Calculated properties

formula & space group & theory & remark & bulk over shear modulus & longitudinal sound speed [km/s] & transverse sound speed [km/s] & mean sound speed [km/s] & Debye temperature [K] & minimum lattice thermal conductivity [W/(m K)] & experiment \\
\hline
Ir$_{2}$TiGe & I4/mmm, No. 139 & r2SCAN & metallic, and in good metals electrons carry most of the heat & 4.18 & 4.80 & 2.04 & 2.31 & 283 & 0.84 & - \\
Mn$_{2}$Pt$_{9}$Al & P4/mmm, No. 123 & r2SCAN & metallic, and in good metals electrons carry most of the heat & 2.62 & 4.47 & 2.25 & 2.52 & 305 & 0.83 & - \\
SrLaZn$_{4}$ & Imm2, No. 44 & r2SCAN & metallic, and in good metals electrons carry most of the heat & 2.76 & 3.25 & 1.60 & 1.80 & 189 & 0.45 & - \\
Ca(OH)$_{2}$ & C2/c, No. 15 & r2SCAN & - & 1.84 & 6.15 & 3.45 & 3.84 & 537 & 1.6 & Ca(OH)2 (P-3m1): longitudinal speed of sound 5.15 km/s (single crystal, Brillouin scattering), transverse speed of sound 3.08 km/s (single crystal, Brillouin scattering) \\
LaIr2Sn2 & P21/m & r2SCAN & metallic, and in good metals electrons carry most of the heat & 5.01 & 3.75 & 1.49 & 1.69 & 178 & 0.47 & - \\
Ca$_{2}$PdPt$_{3}$Al$_{4}$ & P$\bar{4}$m2, No. 115 & r2SCAN & metallic, and in good metals electrons carry most of the heat & 5.15 & 4.21 & 1.65 & 1.87 & 210 & 0.59 & - \\
stannite Cu2MnSnS4 & I-42m & r2SCAN & - & 2.83 & 4.93 & 2.42 & 2.72 & 296 & 0.73 & - \\
CeNiSn & Pnma & r2SCAN & metallic, and in good metals electrons carry most of the heat & 2.53 & 3.69 & 1.88 & 2.10 & 225 & 0.53 & - \\
Ba3MoO6 & R-3 & r2SCAN & - & 3.96 & 4.61 & 2.00 & 2.26 & 255 & 0.69 & - \\
SnPO$_{3}$F & P2$_{1}$/c, No. 14 & r²SCAN+rVV10 & - & 1.22 & 3.62 & 2.26 & 2.49 & 305 & 0.76 & - \\
NbSeS & P$\bar{3}$m1, No. 164 & r²SCAN+rVV10 & metallic, and in good metals electrons carry most of the heat & 1.70 & 4.00 & 2.30 & 2.55 & 275 & 0.63 & NbSeS (alloy, P63/mmc): Debye temperature 236 K (calorimetric, T^3 term of the normal-state low-temperature heat capacity) \\
La$_{5}$AgAl$_{4}$ & P4/mmm, No. 123 & r2SCAN & metallic, and in good metals electrons carry most of the heat & 1.92 & 3.97 & 2.20 & 2.45 & 241 & 0.51 & - \\